Simulation summary

We ran MACE-MPA-0 (a learned potential that was trained on PBE), at its own relaxed structure and not DFT's on C1b MnPtSn and found that its E_form is -0.35 eV per atom.

When Zr4Co2N in Fd-3m is calculated with r²SCAN, the shear modulus μ is 80 GPa and the modulus of elasticity is 205 GPa.

When a substitutionally disordered alloy of MoTe1.267Se0.733 in P63/mmc is calculated with HSE, the band gap from the valence band maximum to the conduction band edge at K is 1.45 eV.

When Mo_Si^{0} (site 3 of 3) in MoCo3Si5 in I-4m2 (supercell of 36 atoms) is calculated with r²SCAN, the density of electronic states g(E) within roughly 0.4 eV on either side of the Fermi level is 0.277 states/eV per atom.

We ran r²SCAN on AgBi2Se3F in P21/m and found that its Ag 4d orbital occupancy per atom is 9.9, its occupied Ag 4d band center relative to the valence band maximum is -3.47 eV, its Bi 6s orbital occupancy per atom is 2.0, its occupied Bi 6s band center relative to the valence band maximum is -10.38 eV, its Bi 6p orbital occupancy per atom is 1.8 and its occupied Bi 6p band center relative to the valence band maximum is -3.62 eV.

We ran PET-OMat-S (machine-learned potential) on SrLa2Zn3Ag3 in P-62m and found that its G_Hill is 14.03 GPa, its E_Hill is 38.11 GPa, its second-order elastic constant C11 is 82.11 GPa, its second-order elastic constant C12 is 49.44 GPa, its second-order elastic constant C13 is 36.19 GPa and its second-order elastic constant C33 is 40.43 GPa.

When TiCr2Mn in F-43m is calculated with DFT-LDA, the volume is 11.5 A^3/atom.

We ran r²SCAN on BaPdCuGa in R3m and found that its volume is 23.4 A^3/atom.

When lanthanum oxyorthosilicate in P21/c is calculated with r²SCAN, the K/G is 2.25, the longitudinal elastic wave velocity (vl) is 5.43 km s⁻¹, the transverse elastic wave velocity vt is 2.87 km s⁻¹, the mean sound speed is 3.21 km s⁻¹, the TD is 390 K and the minimum lattice thermal conductivity is 1.0 W m-1 K-1.

We ran vdW-DF2 on BaAg2GeS4 in I222 and found that its calculated largest spacing between adjacent energy levels near the Fermi level is 0.616 eV and its calculated E_LUMO − E_HOMO is 0.616 eV. Experimentally, BaAg2GeS4 (I-42m) has a band gap of 2.02 eV (powder, UV-Vis-NIR diffuse reflectance).

We ran mTASK on aluminum monoxycarbide in I-42d and found that its calculated direct band gap is 3.426 eV.

We ran r²SCAN on MnPdTiSe4 in Cm (at a temperature of 300 K) (remark: metallic, and in good metals electrons carry most of the heat; the lattice part leaves out scattering by electrons, so may be too high) and found that its lattice thermal conductivity along the a axis within a single 100 nm grain is 0.76 W m-1 K-1, its phonon thermal conductivity in the b direction inside one 100 nm grain is 1.3 W m-1 K-1 and its κL along c in a single 100 nm grain is 0.66 W m-1 K-1.

When YAu4Bi in P6/mmm is calculated with r²SCAN, the hyperbolic spectral bandwidth Δ(ħω) is 0.00 eV and the interband ε2 averaged over 800–2500 nm is 44.

When LuGeNO2 in Imma is calculated with GGA-PBEsol, the lowest ω_opt(Γ) (< 0 if imaginary) is -131.2 cm^-1, the ε∞ (isotropic average) is 6.161 and the n∞ (orientational average) is 2.482.

When KYMo2O8 in Pbcn is calculated with r²SCAN, the mean K Bader volume is 20.6 Å³, the mean Y Bader volume is 12.0 Å³, the mean Mo Bader volume is 10.0 Å³ and the mean O Bader volume is 15.9 Å³.

When Co2Ge2Si in P-3m1 is calculated with HSE, the lowest ω_opt(Γ) (< 0 if imaginary) is 147.3 cm^-1.